Task: estimate the DFT-r2SCAN result for RhMn3 (space group Immm).
Answer: ρλ product along the least favorable axis 33.0 ×10⁻¹⁶ Ω m²

Task: estimate the DFT-r2SCAN result for Mo3B (space group Cmcm).
Answer: electrical resistivity at 300 K 48.0 μΩ-cm

Task: estimate the r2SCAN+rVV10 and r2SCAN result for Ag2AsPS4 (space group P1).
Answer: wavenumber of the most intense infrared band 351 cm^-1, integrated molar absorption coefficient of the strongest IR band 273 km/mol, ΣI_IR 1490 km/mol and maximum polar LO phonon wavenumber 499 cm^-1

Q: What does r2SCAN+rVV10 give for the ThIr5(10-10)/Si3Ge(210) [diamond structure (310)] interface?
A: The shortest interatomic distance across the interface is 2.31 Å and the interface dipole potential is 0.71 eV.

Q: What does r2SCAN+rVV10 give for Ru2TiP3 (space group Pmn21) (non-spin-polarized)?
A: The D_calc is 6.67 g/cm³, the E_coh is 5.65 eV per atom and the electronic density of states at the Fermi level N(E_F) is 0.663 per eV per atom.

Task: estimate the DFT-r2SCAN result for Pd2Ga in contact with InAlAs2(001).
Answer: specific interface energy γ_i 0.85 J m-2

Q: What does DFT-r2SCAN give for Al3Cu2NiTiHf2 (space group Amm2)?
A: The volume per atom is 15.4 A^3/atom.

Task: estimate the r2SCAN+SOC result for LaTlI (space group P-3m1).
Answer: energy separation of the spin-split valence bands 0.00 meV, valence-band linear Rashba/Dresselhaus spin-splitting coefficient 0.00 eV Å, spin-orbit-induced spin splitting in the conduction band 0.00 meV and linear spin-splitting coefficient of the conduction band 0.00 eV Å

Q: What does a model fitted to full electron-phonon transport (PBEsol, on bands fitted to HSE06's) give for zinc-blende GaN (space group F-43m)?
A: The maximum n-type power factor (direction-averaged, from a model fitted to full matrix elements) is 25 μW/(cm K²).

Q: What does r2SCAN with HSE06 band edges give for Co on Mg's site in CaMg2As2 (space group P-3m1)?
A: The acceptor level (0/−1) above E_v is 1.17 eV and the acceptor level (0/−1) below E_c is 0.74 eV.

Experiment gives MoAs2 (C2) a volume of 16.77 Å³/atom (diffraction).
Task: estimate the SCAN result for MoAs2 (space group P-6m2).
Answer: volume per atom 18.8 A^3/atom

Q: What does DFT-r2SCAN give for Sn2Li4Na3 (space group P-3m1)?
A: The luminous transmittance of a 10 nm thick film is 55 %, the spectral extent of optical hyperbolicity is 0.23 eV and the average interband ε₂ between 800 and 2500 nm is 11.